DFT results

With DFT (LDA), we obtain for ZrTaSi (P-62m) a volume of 17.2 Å³ per atom. With hybrid DFT (HSE06), we obtain for CaZnGa2Al (I-4m2) (-1.5% biaxial strain in the (001) plane) a volume of 19.1 Å³ per atom. With DFT (r2SCAN), we obtain for LiTb2CuO2Se2 (P-4m2) a volume of 16.6 Å³ per atom. Calculations on Hf2SiN (P63/mmc) with TM yield a volume of 14.5 Å³ per atom. With vdW-DF3-opt1, we obtain for ZrTiZn10 (C2/m) a volume of 14.8 Å³ per atom. Calculations on LiGd2SiB3O10 (Pc) with DFT (r2SCAN) yield a volume of 9.6 Å³ per atom. Calculations on CuAl2O4 spinel with r²SCAN+D3(BJ)-ATM (remark: doubtful: the cell's symmetry or starting geometry may have kept it from a lower structure) yield a volume of 9.3 Å³ per atom. As measured, CuAl2O4 (Fd-3m) has a volume of 9.40 Å³/atom (diffraction). Calculations on CdZnGeSiN4 (I-4) with DFT (r2SCAN) yield a volume of 11.6 Å³ per atom. With DFT (r2SCAN), we obtain for Pd6Zn5As (Immm) a volume of 14.3 Å³ per atom. Calculations on RbTiBr3 (P-1) with r²SCAN+U+rVV10 yield a volume of 30.8 Å³ per atom. Calculations on Pd3Sc2S6 (P63/mmc) with rev-vdW-DF2 yield a volume of 21.9 Å³ per atom. Calculations on C3H3BrN2Se3 (P21/m) with MACE-MPA-0+D3(BJ) (machine-learned potential) (remark: doubtful: it relaxed to a cell whose proportions differ from the given one's by over 8%) yield a volume of 17.6 Å³ per atom.